Calculations on the (010) surface of Pb5SSe2Te2 (space group I4mm) (9.3 Å film) with LDA yield a CBM depth below vacuum of 4.10 eV. Calculations on CaLa2VO6 (space group P21/c) with r2SCAN+U yield a C11 of 242 GPa, a C12 of 129 GPa, a C13 of 101 GPa, a C22 of 208 GPa, a C23 of 87.2 GPa and a C33 of 229 GPa. Calculations on Pd2Au3Sn2 (space group C2/m) with r²SCAN yield an imaginary part of the dielectric constant due to interband transitions at 3 eV of 11 and an imaginary part of the dielectric constant due to interband transitions at 5 eV of 6.5. Calculations on NiIrPt (space group P4/nmm) with r²SCAN yield a density of states at the Fermi level with spin-orbit coupling of 1.05 per eV per atom and an atomization energy per atom with SOC of 5.40 eV atom⁻¹. Calculations on NbAs2 (space group C2/m) (-1.5% biaxial strain in the (100) plane) with r²SCAN yield a first-shell As bond distance (max.) of 3.081 Å and an out-of-plane strain ε⊥ for the (100) orientation of 0.843 %. With r2SCAN+rVV10 with HSE06 band edges, we obtain for a V_Zn center in ZnInGeAs3 (space group Cm) (growth conditions most conducive to defect formation) (remark: further charges may be stable) a formation energy E_f of the defect with charge -1 for a Fermi level at the top of the valence band of 1.90 eV and a formation energy E_f of the defect with charge -2 for a Fermi level at the top of the valence band of 1.99 eV. Calculations on Tl3Cu4USe6 (space group P2_1/c) with r²SCAN yield a mean Bader charge on thallium atoms of 0.57 e, a mean Bader charge on copper atoms of 0.36 e, a mean Bader charge on uranium atoms of 1.94 e and a mean Bader charge on selenium atoms of -0.85 e. Calculations on amorphous zirconium titanium oxide (Ti/(Zr+Ti) = 0.27) with r2SCAN with HSE06's shift (remark: a learned potential made the glass) yield a calculated Tauc band gap of 4.37 eV and an index of refraction at 633 nm of 2.253. With r2SCAN+rVV10, we obtain for K2As2P (space group Fmmm) an atomic volume of 29.9 Å³/atom. With r2SCAN+rVV10 with HSE06 band edges, we obtain for 1L-LaOBr/1L-PtS2 a CBO (top layer relative to the bottom layer) of 1.89 eV. With r2SCAN+rVV10 with HSE06 band edges, we obtain for a Pm-3m BaSnO3 (100)/Pm-3m UO3 (100) heterostructure a VBO (film relative to the substrate) of -1.04 eV and a CBO (film relative to the substrate) of -0.790 eV. When GaP (F-43m) is measured, the volume is 20.24 Å³/atom (diffraction). With GFN1-xTB (tight binding), we obtain for wurtzite GaP (space group P6_3mc) an atomic volume of 22.5 Å³/atom. With SevenNet-0 (machine-learned potential), we obtain for Ti2IrSi2 (space group P4/mbm) a Hill-averaged shear modulus GH of 45.42 GPa, a polycrystalline Young's modulus (Hill) of 124.3 GPa, a C11 of 252.8 GPa, a C12 of 171.1 GPa, a C13 of 133.7 GPa and a C33 of 146.6 GPa. Calculations on AlBNP (space group Pmm2) with PET-MAD-S 1.6 (machine-learned potential) (remark: doubtful: it relaxed to a cell whose proportions differ from the given one's by over 8%) yield a lowest zone-center optical phonon frequency (negative if imaginary) of 268.6 cm⁻¹. Calculations on interstitial Cu in rock-salt RbH (space group Fm-3m) with r2SCAN+rVV10 with HSE06 band edges yield a ZPL energy for electron capture by the +2 charge state of 3.54 eV, a lattice reorganization energy λ (e⁻ capture, initial q = +2) of 1.03 eV, a ⟨ħω⟩ (e⁻ capture, initial q = +2) of 94 meV, a configuration-coordinate crossing-point barrier for electron capture by the +2 charge state of 1.53 eV, an Eem (radiative e⁻ capture, initial charge +2) of 2.51 eV and a FWHM at room temperature of the luminescence from electron capture by a centre of charge +2 of 0.75 eV. Calculations on MgAu2Al (space group P6_3/mmc) with r²SCAN yield a ⟨V_Bader⟩(Mg) of 6.0 Å^3, a ⟨V_Bader⟩(Au) of 28.4 Å^3 and a ⟨V_Bader⟩(Al) of 8.6 Å^3. Calculations on Pt3Cu2 (space group R-3m) (at a pressure of 8 GPa) with GGA-PBEsol yield an atomic volume of 13.3 Å³/atom. With r²SCAN, we obtain for Pd3Se (space group Immm) an EFG Vzz (Se) of 1.09 ×10²¹ V/m² and an EFG asymmetry parameter η at the Se site of 0.49. With r2SCAN+rVV10, we obtain for Fd-3m TiW(111) [bcc (111)] on R-3m GeSb2Te4(0001) (remark: this method failed a lab check: work of separation) a work of interfacial separation of 1.93 J/m^2. Calculations on ZrNb2Fe9 (space group R-3m) with r²SCAN yield an atomic volume of 13.6 Å³/atom. With r2SCAN+rVV10 with HSE06 band edges, we obtain for Pbca PdSe2(001) on Pbam PbZrO3(001) a VBO (film relative to the substrate) of 0.58 eV. Calculations on Cs3RbAg2F9 (space group P-3m1) with r²SCAN yield a Cs 5p PDOS per atom integrated over occupied states of 5.9, a band center ε_5p − E_VBM of occupied Cs states of -6.33 eV, a Rb 4p PDOS per atom integrated over occupied states of 5.9, a band center ε_4p − E_VBM of occupied Rb states of -8.47 eV, an Ag 4d PDOS per atom integrated over occupied states of 9.1 and a band center ε_4d − E_VBM of occupied Ag states of -3.37 eV. With PET-OMat-S (machine-learned potential), we obtain for HfTi2N2 (space group Immm) a lowest zone-center optical phonon frequency (negative if imaginary) of 118.5 cm⁻¹. With MACE-MPA-0 (machine-learned potential), we obtain for CuHg2AlS4 (space group I-42m) (in the CuHg2AlSe4 lattice) (remark: without LO-TO splitting) a top zone-centre optical mode of 302 cm⁻¹.